First-principles data

Crystal  Space group  Case  Method  Result  experiment
orthorhombic LuThPt2  Pmn21  -  r2SCAN  net magnetic moment 0.0 μB per atom  -
cubic MgAuSb  F-43m  -  PET-OMAD-S (machine-learned potential)  volume 22 Å³ per atom  -
C15 HfFe2  -  transition: Curie  PBE linear response, mean field  mean-field Curie temperature by linear response 1189 K  -
Na3PS4  I-43m  -  r2SCAN  electronic permittivity 3.91; lowest optical vibration at Γ 73 cm⁻¹; highest vibration at Γ, with the longitudinal shift 557 cm⁻¹; mean frequency of the polar vibrations 83 cm⁻¹  -
rhombohedral FeVO3  R-3  start: HSE06  G₀W₀@HSE06  band gap by G0W0 from HSE06 1.67 eV; least direct gap within one spin by G0W0 from HSE06 1.85 eV; splitting of the conduction edge between the spins by G0W0 from HSE06 1.80 eV; splitting of the valence edge between the spins by G0W0 from HSE06 2.05 eV  -
MnP-type PtGe  -  -  PBEsol  density of states within about 0.2 eV of the Fermi level 0.249 states/eV per atom; shear modulus (Hill average) 62.42 GPa; Young's modulus (Hill average) 166.7 GPa; Poisson's ratio (Hill average) 0.335; longitudinal speed of sound in a polycrystal 4.278 km/s; transverse speed of sound in a polycrystal 2.131 km/s  -
rhombohedral RbLuSe2  R-3m  lattice fixed to that of RbLuS2  LDA  theoretical band gap 1.3 eV  -
orthorhombic InAlPAs  Pmm2  ε_biax = -0.5% in the (001) plane  RPBE  volume 25 Å³ per atom  -
orthorhombic YTa3O9  Pmc21  -  r2SCAN  volume 13 Å³ per atom  -
tetragonal BaFeH8  P-4  -  r2SCAN  volume 9 Å³ per atom  -
BaSn  Cmcm  -  optB88-vdW  volume 41 Å³ per atom  volume 38.53 Å³/atom (diffraction)
orthorhombic NaGe3P3  Pmc21  -  r2SCAN  density 3.48 g/cm³; energy above competing phases -20 meV/atom; cohesive energy 3.49 eV/atom  -
Rb2PdI2Br4  I4/mmm  -  r2SCAN+rVV10  hole mass in the heaviest direction 1.133 mₑ; holes' distance to the next band at their edge 0.00 eV; greatest mass of either carrier in any direction 1.24 mₑ; greater of the two carriers' density-of-states masses 4.08 mₑ  -
orthorhombic Na4AuTl  Fmmm  -  r2SCAN  volume 26 Å³ per atom  -
monoclinic NaLaCoWO6  P21  -  r2SCAN+U  net magnetic moment 0.0 μB per atom  -
CsCd2  Cmcm  -  a learned potential, on a structure that the potential relaxed and DFT didn't  volume by a learned potential, on a structure that it relaxed and DFT didn't 34.19 Å³ per atom; formation energy by a learned potential, on a structure that it relaxed and DFT didn't -0.017 eV per atom; energy above rivals by a learned potential, on a structure that it relaxed and DFT didn't 35 meV per atom  -
cubic TlUO3  Pm-3m  -  HSE06  net magnetic moment 0.0 μB per atom  -
Th2Sn3Bi3  R-3m  2 + 2 superlattice  r2SCAN  density of states within about 0.4 eV of the Fermi level 0.559 states/eV per atom  -
trigonal BaMg2Sb2  P-3m1  -  PBEsol  theoretical smallest direct gap 1.522 eV  -
monoclinic WMo2Te6  Cm  -  r2SCAN+D4  density 8.08 g/cm³; energy above competing phases 12 meV/atom  -
hexagonal BaPdO3  P63/mmc  -  PBE  density 6.35 g/cm³; energy above competing phases -67 meV/atom; cohesive energy 4.44 eV/atom  -
cubic AuCuIn  F-43m  -  PET-MAD-S 1.6 (machine-learned potential)  volume 20 Å³ per atom  -
rhombohedral NaPt2Se3  R-3m  -  r2SCAN+rVV10  density 8.01 g/cm³; energy above competing phases 11 meV/atom; cohesive energy 4.21 eV/atom  -
orthorhombic Y2AgHg3  Pmm2  -  r2SCAN+rVV10  net magnetic moment 0.0 μB per atom  -